AuTlPb (Fmmm, orthorhombic)
functional: DFT (r2SCAN)
V/N: 26.1 A^3/atom

rock-salt YSb
functional: DFT-PBE
remark: without LO-TO splitting
top zone-centre optical mode: 158 cm⁻¹

LaRh (P6_3/mmc, hexagonal)
functional: DFT (r2SCAN)
V/N: 24.9 A^3/atom

Na4TlBr5 (I4/m)
functional: r²SCAN+rVV10
ρ_calc: 4.10 g/cm3
energy relative to the most stable decomposition products: 34 meV/atom
E_coh: 3.03 eV per atom

TlI (R3m)
functional: hybrid DFT (HSE06)
calculated minimum direct band gap: 2.92 eV
lab value: TlI (Cmcm): band gap = 2.87 eV (single crystal, 2 K, polarised reflectance)

B2AsS (P-3m1, trigonal)
functional: r²SCAN+rVV10
remark: or more
effective hole mass m_h* along the direction of largest mass: 50 mₑ

zinc-blende CdTe, +3% biaxial strain in the (001) plane, other dimensions held
functional: Stillinger-Weber (force field)
lowest optical phonon frequency at Γ (imaginary shown as negative): 160.9 cm⁻¹

BaAuGe (P-6m2)
functional: DFT (r2SCAN)
ρ_calc: 7.97 g/cm3
E_coh: 3.84 eV per atom
density of states at the Fermi energy: 0.79 per eV per atom

C15 ZrZn2 (Fd-3m), -3% uniaxial strain along [001]
functional: DFT-PBEsol
ρ_calc: 7.741 g/cm3
mean nearest-neighbor separation: 2.681 Å
smallest first-neighbour distance of zinc: 2.547 Å
largest Zn–ligand distance in the first coordination shell: 2.597 Å
average strain perpendicular to the loading direction: 0.926 %
lab value: unstrained ZrZn2 (cubic, Fd-3m): density = 7.16 g/cm³

Ti2IrCuSn2 (I-42d, tetragonal)
functional: DFT (r2SCAN)
ρ_calc: 8.65 g/cm3
energy relative to the most stable decomposition products: -51 meV/atom
E_coh: 5.00 eV per atom

cubic SrTiO3
functional: DFT-PBEsol
mean high-frequency relative permittivity: 6.357
zero-frequency electronic refractive index (directional average): 2.521
Δn (n_e − n_o): 0.000
lab value: electronic permittivity = 6.1 (from refractive index squared), refractive index = 2.409 (single crystal, at 589 nm, Verneuil boule); SrTiO3 (phase not stated): size of the birefringence = 0.001 (single crystal, 99% 18O-substituted, ferroelectric, approximate low-temperature maximum, zero field, rotating analyzer)

CeB2C (R-3m, rhombohedral)
functional: r²SCAN+rVV10
V/N: 11.8 A^3/atom
lab value: volume = 11.85 Å³/atom (diffraction)

Zn2Fe3O8 (R-3m, rhombohedral), double counting: following, kelvin: 600
functional: PBEsol+DMFT at 600 K, paramagnetic
E_g (DMFT, paramagnetic): 0.6 eV
max. long-lived local moment m_z (DMFT, PM phase): 3.9 μ_B
maximum DMFT instantaneous local moment √⟨m_z²⟩: 3.99 μ_B

PtNiAl3 (P3m1, trigonal)
functional: DFT (r2SCAN)
ΔE_f: -0.85 eV per atom

HfSiC2 (P3m1, trigonal), +3% uniaxial strain along [1-100], other dimensions held
functional: DFT-PBEsol
mean nearest-neighbor separation: 1.959 Å
smallest first-neighbour distance of carbon: 1.863 Å
largest C–ligand distance in the first coordination shell: 2.243 Å

ZrHf3O8 (Cmmm, orthorhombic), +5.4% shear strain between [001] and [100]
functional: DFT-PBE
mean nearest-neighbor separation: 2.092 Å
smallest first-neighbour distance of oxygen: 2.073 Å
largest O–ligand distance in the first coordination shell: 2.141 Å

Ca6CoP4 (P6_3mc, hexagonal)
functional: DFT (r2SCAN)
largest atom-resolved magnetic moment: 1.61 μ_B
spontaneous magnetization: 0.05 T
magnitude of the spin polarisation of the Fermi-level density of states: 21 %
E(lowest non-FM order) − E(FM): 7 meV per magnetic atom

NbTiN2 (P-6m2, hexagonal)
functional: DFT (r2SCAN)
ρ(300 K): 37.5 μΩ·cm

NbP2 (C2/m, monoclinic)
functional: DFT-PBEsol
shear modulus (VRH average): 110.0 GPa
Young's modulus E in the Hill approximation: 270.5 GPa
highest zone-center phonon frequency of the computed cell: 436.8 cm⁻¹
Poisson's ratio (Hill): 0.229
v_L (polycrystal): 7.551 km/s
polycrystalline shear wave velocity: 4.475 km/s

3R-AgNiO2 (R-3m, rhombohedral), double counting: following, kelvin: 600
functional: PBEsol+DMFT at 600 K, paramagnetic
band gap of the paramagnetic state from DMFT: 0.0 eV
m*/m_band (DMFT): 3.3
linear specific-heat coefficient γ (DMFT, per f.u.): 32.0 mJ/(mol K²)
max. long-lived local moment m_z (DMFT, PM phase): 1.1 μ_B
maximum DMFT instantaneous local moment √⟨m_z²⟩: 1.54 μ_B

Eu2Si2O7 (C2/m, monoclinic)
functional: the Hubbard-I limit (on PBEsol, with multiplets scaled to measurement)
f-ion valence in the Hubbard-I approximation: 3
valence-band-to-f charge-transfer energy in the Hubbard-I approximation: 3.4 eV

Li7Cr2O6F3 (P-1, triclinic)
functional: r²SCAN+U
ΔE_f: -2.55 eV per atom

AlBP2 (P-4m2, tetragonal), -2.25% biaxial strain in the (110) plane
functional: DFT (LDA)
lowest optical phonon frequency at Γ (imaginary shown as negative): 179.9 cm⁻¹

Th2(CN2)N2 (P-1, triclinic), no spin
functional: DFT (r2SCAN)
ΔE_f: -1.43 eV per atom